Simulation summary

| formula | symmetry | system | functional | remark | V/N [Å^3/atom] | lab value |
|---|---|---|---|---|---|---|
| CaN4 | Pnma, orthorhombic | - | r2SCAN | - | 12.7 | - |
| ordered Hf0.5Ti0.5S3 | P-1, triclinic | - | r²SCAN+rVV10 | - | 19.5 | - |
| HfSn2O6 | Cmmm, orthorhombic | - | r²SCAN+rVV10 | - | 12.2 | - |
| Ba4InNbO8 | Cmmm, orthorhombic | - | HSE06 | - | 16.4 | - |
| Sr2TiAlO6 | Fm-3m, cubic | - | r2SCAN | - | 11.4 | - |
| CuNb2CS2 | P3m1 | - | r2SCAN | - | 14.7 | - |
| TaMn2Ga | P4/mmm, tetragonal | - | MS0 | doubtful: it relaxed to a cell whose proportions differ from the given one's by over 8% | 13.2 | - |
| Fe3Ni3Sb4 | P-4m2 | - | r²SCAN+rVV10 | - | 17.2 | - |
| Hf2MoCo | Fm-3m | - | r2SCAN | - | 16.9 | - |
| ZnPbSn2P3Sb | P1, triclinic | - | r2SCAN | - | 27.5 | - |
| Cs2CoF6 | Fm-3m | - | r²SCAN+U | - | 19.6 | volume = 19.68 Å³/atom (diffraction) |
| Li2GeSSe2 | Imm2, orthorhombic | - | HSE06 | - | 22.2 | - |
| Zn2GeS4 | I-4, tetragonal | - | r2SCAN | - | 20.7 | - |
| WCoIr2 | Amm2, orthorhombic | - | r2SCAN | - | 13.7 | - |
| K2SrCeTe4 | P2/m, monoclinic | - | r²SCAN+rVV10 | - | 37.8 | - |
| LaBi | P4/mmm | at 6 GPa | PBEsol | - | 28.4 | - |
| ordered ZnSe0.5Te0.5 | I-42m, tetragonal | - | Stillinger-Weber (force field) | - | 25.6 | - |
| Mg8Ga | I4/mmm, tetragonal | - | r2SCAN | - | 21.6 | - |
| ordered Hg0.5Cd0.5Te | R3m, rhombohedral | - | r2SCAN | - | 35.4 | - |
| LaNbV2Se5 | P21, monoclinic | - | r²SCAN+rVV10 | - | 21.6 | - |
| Hg3SSe2 | P3m1, trigonal | P = 4 GPa | Stillinger-Weber (force field) | - | 25.4 | - |
| TiIr | Cmcm, orthorhombic | - | MACE-MPA-0 (machine-learned potential) | - | 14.9 | TiIr (P4/mmm): volume = 15.21 Å³/atom (diffraction) |
| RbCo3O6 | C2/m, monoclinic | (010) in-plane biaxial strain of -1% | PBEsol | - | 13.1 | - |
| Li2Fe2NpO6 | C2/m, monoclinic | - | r²SCAN+U | - | 11.2 | - |
| MoCoPd3P5 | P1 | - | r²SCAN+rVV10 | - | 15.0 | - |
| Tl4TeBrF | P21/m, monoclinic | - | r²SCAN+rVV10 | - | 30.8 | - |
| VSn | P6/mmm, hexagonal | (10-10) in-plane biaxial strain of -1% | r2SCAN | - | 19.5 | - |
| O | P41212, tetragonal | - | rVV10 | doubtful | 17.6 | - |
| kesterite-type Cu2HgSnSe4 | - | - | PBEsol+D3(BJ) | - | 24.1 | Cu2HgSnSe4 (I-42m): volume = 24.25 Å³/atom (diffraction) |
| ScPdNi4 | F-43m, cubic | uniaxial strain ∥ [110]: -1.5% | SG4 | - | 12.4 | - |
| Er2BiTe | R-3m, rhombohedral | - | PBEsol | - | 30.5 | - |
| Na2TlSb4 | Pbam | - | r²SCAN+rVV10 | - | 30.7 | - |